Computed values

Crystal; Symmetry; System; Functional; Remark; Result; observed
half-Heusler HfPdSn; F-43m; -; BEEF-vdW; -; unit-cell edge length a 6.388 angstrom; a = 6.299 Å (diffraction)
Tl2SeO3; P-3, trigonal; -; HSE06; -; calculated lowest direct bandgap 3.37 eV; -
Sn2SeS; R3m, rhombohedral; -; r2SCAN+rVV10; -; "distance between the nearest tin and sulfur atoms 2.68 angstrom; distance between the nearest tin and selenium atoms 2.76 angstrom"; -
RbPuSnS3; P21/m; -; HSE06; -; calculated lowest direct bandgap 1.68 eV; -
BaPbHgO2Cl2; Cm, monoclinic; at the lattice parameters of BaPbHgO2Br2; r2SCAN; doubtful; hole eff. mass (directional harmonic avg.) 2.471 m_e; -
TlSrGaF6; P312, trigonal; -; HSE06; -; calculated VBM–CBM gap 6.19 eV; -
Y3NTe3; P21/c; -; r2SCAN+rVV10; -; "average QTAIM charge of Y 1.91 e; average QTAIM charge of N -1.86 e; average QTAIM charge of Te -1.30 e"; -
LuBiO2; R-3m; -; vdW-DF-cx; without LO-TO splitting; highest-frequency Γ mode without LO–TO splitting 555 cm-1; -
Mo3Te2S4; P3m1, trigonal; -; r2SCAN+SOC; The undoped crystal's own electrons and holes change the coefficient by 10 μV/K or more up to 10²⁰ per cm³ at 300 K, up to 10²¹ at 600 K and up to 10²¹ at 900 K, and the second set's often at heavier doping and lower temperature too. Those values, of which some even have their sign reversed, hang on the overlap, and on giving electrons and holes the same relaxation time. r2SCAN can close a real gap. HSE06 gives these bands no gap; "intrinsic charge-carrier density (ni, 300 K) 1.6e+20 cm⁻³; intrinsic charge-carrier density (ni, 600 K) 2.3e+20 cm⁻³; intrinsic charge-carrier density (ni, 900 K) 3.2e+20 cm⁻³"; -
Ta4Mn5Al; P4/mmm, tetragonal; -; r2SCAN; -; "average QTAIM charge of Ta 0.66 e; average QTAIM charge of Mn -0.60 e; average QTAIM charge of Al 0.35 e"; -
TiCrAs; Pnma, orthorhombic; -; r2SCAN; -; ρλ figure of merit along the worst transport axis 70.0 ×10⁻¹⁶ Ω m²; -
RbCu3Sc2S5; Cmcm, orthorhombic; -; r2SCAN; -; "distance between the nearest copper and sulfur atoms 2.27 angstrom; distance between the nearest scandium and sulfur atoms 2.54 angstrom; distance between the nearest rubidium and sulfur atoms 3.24 angstrom"; -
Au2CuTiTe4; I-42m; -; vdW-DF2; doubtful: it includes the strain energy of another functional's geometry; enthalpy of formation -0.02 eV/atom; -
Be2GeSiN4; Pmn21, orthorhombic; temperature: 300; HSE06; -; c-axis lattice thermal conductivity at 300 K from the Boltzmann transport equation with HSE06 87.31 W/mK; -
cation-ordered wurtzite Zn3WN4; -; C at the N position, 4b site (0.24, 0.67, 0.62), in equilibrium with the compound's decomposition products; r2SCAN with HSE06 band edges; further charges may be stable; midgap formation energy 2.08 eV; -
Rb2PdF4; P4/mmm, tetragonal; -; r2SCAN; -; "average vibrational frequency of the rubidium atoms 82 cm-1; average vibrational frequency of the palladium atoms 182 cm-1; average vibrational frequency of the fluorine atoms 270 cm-1"; -